DFT results

Crystal & Symmetry & System & measured & Theory & Result \\
\hline
rock-salt tin(II) telluride & - & - & shear modulus = 20.8 GPa (isotropic average of measured elastic constants), Young's modulus = 51.2 GPa (ultrasonic pulse echo), C11 = 109.3 GPa (298 K), C12 = 7.5 GPa (298 K), C44 = 9.7 GPa (single crystal), Poisson's ratio = 0.267 (isotropic average of measured elastic constants) & DFT-r2SCAN & VRH shear modulus G 26.93 GPa; modulus of elasticity (Hill average) 67.08 GPa; C$_{11}$ 123.3 GPa; C$_{12}$ 4.23 GPa; C$_{44}$ 14.80 GPa; ν$_{VRH}$ 0.245 \\
LaPb$_{3}$ & Pm$\bar{3}$m & - & - & DFT-PBEsol & VRH shear modulus G 25.00 GPa; modulus of elasticity (Hill average) 65.20 GPa; C$_{11}$ 78.07 GPa; C$_{12}$ 44.15 GPa; C$_{44}$ 32.43 GPa; ν$_{VRH}$ 0.304 \\
CaPd & Pm-3m & on the lattice of CaCd & - & PET-MAD-S 1.6 (machine-learned potential) & VRH shear modulus G 11.75 GPa; modulus of elasticity (Hill average) 28.50 GPa; C$_{11}$ 42.80 GPa; C$_{12}$ 3.38 GPa; C$_{44}$ 8.20 GPa; ν$_{VRH}$ 0.212 \\
B2 MgAu & Pm$\bar{3}$m & - & - & PET-OMAD-S (machine-learned potential) & VRH shear modulus G 31.75 GPa; modulus of elasticity (Hill average) 84.76 GPa; C$_{11}$ 104.0 GPa; C$_{12}$ 76.36 GPa; C$_{44}$ 54.80 GPa; ν$_{VRH}$ 0.335 \\
half-Heusler TiPtGe & F$\bar{4}$3m & at 12 GPa & - & DFT-PBEsol & VRH shear modulus G 69.92 GPa; modulus of elasticity (Hill average) 189.8 GPa; C$_{11}$ 282.8 GPa; C$_{12}$ 191.7 GPa; C$_{44}$ 93.18 GPa \\
wurtzite CdTe & P63mc & - & CdTe (F-43m): shear modulus = 14 GPa (polycrystal, 298 K), Young's modulus = 37.3 GPa, longitudinal speed of sound = 3.08 km/s; CdTe (zincblende, F-43m): Poisson's ratio = 0.41, transverse speed of sound = 1.7 km/s (300 K) & Stillinger-Weber (force field) & VRH shear modulus G 15.35 GPa; modulus of elasticity (Hill average) 38.93 GPa; energy relative to zinc blende 0.00 meV/atom; ν$_{VRH}$ 0.269; longitudinal acoustic velocity (polycrystalline average) 2.894 km/s; isotropic aggregate V$_{S}$ 1.628 km/s \\
ordered Ga$_{0.25}$Al$_{0.75}$Sb$_{0.5}$As$_{0.5}$ & P$\bar{4}$m2 & - & - & PET-OMat-S (machine-learned potential) & VRH shear modulus G 32.75 GPa; modulus of elasticity (Hill average) 82.16 GPa; C$_{11}$ 105.8 GPa; C$_{12}$ 21.56 GPa; C$_{13}$ 40.95 GPa; C$_{33}$ 83.33 GPa \\
InBPSb & R3m & -1.5% biaxial strain in the (0001) plane & - & DFT-PBEsol & VRH shear modulus G 47.89 GPa; modulus of elasticity (Hill average) 120.9 GPa; C$_{11}$ 155.2 GPa; C$_{12}$ 48.54 GPa; C$_{13}$ 40.78 GPa \\